## monoclinic TiFe₂Pd₈ intermetallic [C2/m, no. 12]
DFT-r2SCAN results
volume: 14.5 A^3/atom

## tetragonal Zr₅GaCd₂ intermetallic [I4/mcm, no. 140]
PET-OMat-S (machine-learned potential) results
volume: 21.7 A^3/atom

## atokite (Pd₃Sn)
DFT-HSE06 results
volume: 16.0 A^3/atom
measured: volume = 15.71 Å³/atom (diffraction)

## orthorhombic Ag₂ZnSiS₂Se₂ [Fmm2, no. 42]
DFT-r2SCAN results
volume: 22.4 A^3/atom

## trigonal nickel gallium antimonide (NiGa₂Sb₃) [P3m1, no. 156]
r2SCAN+rVV10 results
volume: 24.3 A^3/atom

## orthorhombic gadolinium gold germanide (Gd₂AuGe) [Amm2, no. 38]
DFT-r2SCAN results
volume: 24.4 A^3/atom

## monoclinic indium tin oxide (In₁₅SnO₂₄) [C2, no. 5]
DFT-r2SCAN results
volume: 13.2 A^3/atom

## orthorhombic ZrSbSe [Immm, no. 71]
r2SCAN+SOC results
volume: 23.6 A^3/atom